Al1 B2 Bi1 O6 in C2, no. 5, temperature: 300 K by r²SCAN => phonon frequency below which 50% of the heat is carried for a grain size of 100 nm 51 1/cm
Bi1 Cl8 Ge2 Rb1 in P-1, no. 2 by r2SCAN+rVV10 => 4p orbital population per Rb atom (occupied states) 6.0, VBM-referenced center of mass of the occupied Rb 4p partial DOS -9.38 eV, 6s orbital population per Bi atom (occupied states) 2.0, VBM-referenced center of mass of the occupied Bi 6s partial DOS -9.58 eV, 6p orbital population per Bi atom (occupied states) 1.8, 4s orbital population per Ge atom (occupied states) 1.9
Cm2SBr4 in C2/c, no. 15 by r2SCAN+rVV10 => ΔHf -2.11 eV atom⁻¹
Fe2 O8 Sr3 in R-3m, no. 166 by r2SCAN+U shifted to the HSE06 gap => calculated offset of the absorption onset above the band gap 0.10 eV, direct-transition absorption onset at α = 10 × 10⁴ cm⁻¹ 1.83 eV, theoretical maximum power conversion efficiency of a 0.5 μm thick solar cell from direct absorption 24.6 %
Rb2Se3 in Cmc21 by HSE06+SOC => Seebeck coefficient along a at zero doping and T = 900 K -871 μV K⁻¹, intrinsic b-axis thermopower at 900 K -311 μV K⁻¹, intrinsic c-axis thermopower at 900 K -708 μV K⁻¹
C2 S1 Se3 Y6 in C2/m, no. 12 by r²SCAN => ħω_p (intraband, unscreened) 3.26 eV, minimum unscreened ħω_p over polarizations 2.85 eV, energy of the lowest-lying plasmon 16.89 eV, solar energy absorption of an opaque layer 66 %, VLT (10 nm film) 57 %, spectral extent of optical hyperbolicity 0.03 eV
Ag4 Au4 Pd1 in I4/mmm, no. 139 by AM05 => average DOS within approximately ±0.2 eV of the Fermi level 0.253 states/eV per atom
Ni2Rh5Pt in I4/mmm by r²SCAN (remark: metallic, and in good metals electrons carry most of the heat) => ratio of bulk to shear moduli (K/G) 1.97, P-wave velocity VP 5.76 km s⁻¹, transverse sound velocity 3.17 km s⁻¹, vm 3.53 km s⁻¹, Debye temperature 443 K, glass limit of κ_lat 1.2 W/m·K
Li2 Nb4 O11 in C2/c, no. 15 by r2SCANh, of the electrons alone, at long wavelengths => birefringence 0.090, refractive index (RI) 2.254
As1 Ca1 Sb1 Sr1 Zn1 in Cmc21, no. 36 by HSE06+SOC => Seebeck coefficient S (undoped, DOS scattering, 600 K) 161 μV K⁻¹, Seebeck coefficient S (undoped, DOS scattering, 900 K) 33 μV K⁻¹
RbZnInBr4 in P21/m by r2SCAN+rVV10 shifted to the HSE06 gap => direct-transition absorption onset at α = 1 × 10⁴ cm⁻¹ 4.26 eV, calculated offset of the absorption onset above the band gap 0.29 eV, direct-transition absorption onset at α = 10 × 10⁴ cm⁻¹ 4.47 eV, α_direct at λ = 589 nm 0.00 per μm, theoretical maximum power conversion efficiency of a 0.5 μm thick solar cell from direct absorption 0.0 %
Cd5 Se1 Te4 in P3m1, no. 156, hole transport by r2SCAN+SOC (remark: The undoped crystal's own electrons and holes change the coefficient by 10 μV/K or more up to 10¹⁹ per cm³ at 900 K, and the second set's often at heavier doping and lower temperature too. Those values hang on the gap, and on giving electrons and holes the same relaxation time. r2SCAN usually makes a gap too narrow. HSE06 gives these bands a gap of 0.89 eV) => thermoelectric power at 300 K and a carrier density of 1e+18 cm⁻³ 327 μV K⁻¹, thermoelectric power at 300 K and a carrier density of 1e+19 cm⁻³ 146 μV K⁻¹, thermoelectric power at 300 K and a carrier density of 1e+20 cm⁻³ 73 μV K⁻¹, thermoelectric power at 300 K and a carrier density of 1e+21 cm⁻³ 30 μV K⁻¹
amorphous O-Si (33.3 at.% Si, balance O), Pb-on-Si substitution, site average by HSE06 (remark: this method missed its lab check; a learned potential made the glass; HSE06 spreads holes too much in silica) => vertical defect level above Ev, charge state -1 to -2 6.47 eV, vertical trap depth below the conduction band edge for q = -1 → -2 1.02 eV, vertical defect level above Ev, charge state -2 to -1 3.53 eV, vertical trap depth below the conduction band edge for q = -2 → -1 3.97 eV
gold(I) bromide in Cmme, no. 67 by rev-vdW-DF2 => lowest optical-branch frequency at the BZ center (negative for an imaginary mode) 46.99 1/cm
N4 Ti2 Zr1 in Cmcm, no. 63 by HSE06 => magnetization M 0.00 μ_B/atom
sellaite (magnesium fluoride), (101)-oriented surface, 12.8 Å slab by PBEsol => E_vac − E_CBM 2.27 eV
I6 In2 K1 Sm1 in R3, no. 146 by HSE06 (remark: 4f levels left out) => calculated lowest direct bandgap 3.16 eV, calculated Eg (with SOC) 3.01 eV, calculated Eg^dir (with SOC) 3.08 eV
Sn27 Sr53 in F-43m, no. 216, element: Sr, temperature: 1000, vacancies: 0 by PET-OMat corrected by r2SCAN, by classical dynamics => log₁₀ of the MD-simulated 1000 K Sr self-diffusivity D* (defect-free lattice, DFT-corrected machine-learning potential, may be an upper limit) -6.59 cm²/s, activation energy for Sr diffusion in the perfect crystal from MD with a DFT-corrected potential 0.60 eV
Fe2 Ge1 Ru1 in F-43m, no. 216 by r²SCAN => ωp 4.94 eV, √⟨v_F²⟩ 4.53 ×10⁵ m/s, λ × ρ0 10.5 ×10⁻¹⁶ Ω m², current spin polarization 37 %
YCo3 in Pmmn by r²SCAN => volume per atom 16.4 Å3/atom [experiment: YCo3 (R-3m): volume 14.79 Å³/atom (diffraction)]
Ni2 Sn1 Zn1 in Fm-3m, no. 225 by r²SCAN => 400–700 nm absorption cross section per volume of a sphere in water in the small-particle limit 21 μm²/μm³, 700–1350 nm absorption cross section per volume of a sphere in water in the small-particle limit 11 μm²/μm³
chromium diphosphide in C2/m, no. 12, (001)-oriented surface, top layer P, then Cr by r²SCAN => specific surface energy 1.70 J/m^2
Pb5CdBr12 in C2/m by r2SCAN+rVV10 => volume per atom 34.0 Å3/atom
Ga4 Ir1 Pd3 in R3, no. 146 by r²SCAN => density of states at the Fermi level with spin-orbit coupling 0.39 per eV per atom
Tl2Nb3TeS6 in P-62m by r²SCAN => calculated Eg (with SOC) 0.00 eV
Ge2 Hg1 S4 in I4/m, no. 87 by r2SCAN+rVV10 => CBM effective mass 0.49 m0
Al1 C1 Zr3 in Cmcm, no. 63, isolated Ta solute atom by r²SCAN => tantalum heat of solution 0.33 eV, Ta solution enthalpy at saturation 0.33 eV, volume change per Ta solute atom -6.2 Å³
Ir1 Ru3 in P63/mmc, no. 194 by OFR2 => ΔHf -0.06 eV atom⁻¹
amorphous HfO2, Al on Hf's site, mean over sites by HSE06 (remark: this method failed its lab check; a learned potential made the glass; the carrier often lies away from the defect) => (0/-) CTL above the VBM 1.07 eV, (0/-) CTL below the CBM 4.55 eV
CsCmMo2O8 in Pccm, no. 49 by r²SCAN => volume per atom 16.8 Å3/atom
Be8 Mo3 Ru1 in P3m1, no. 156 by r²SCAN => ΔHf -0.35 eV atom⁻¹
Co1 Na2 O6 Te1 in Cc, no. 9 by r2SCAN+U shifted to the HSE06 gap => direct-transition absorption onset at α = 1 × 10⁴ cm⁻¹ 3.23 eV, calculated offset of the absorption onset above the band gap 0.01 eV, direct-transition absorption onset at α = 10 × 10⁴ cm⁻¹ 3.55 eV, α_direct at λ = 589 nm 0.00 per μm, theoretical maximum power conversion efficiency of a 0.5 μm thick solar cell from direct absorption 2.6 %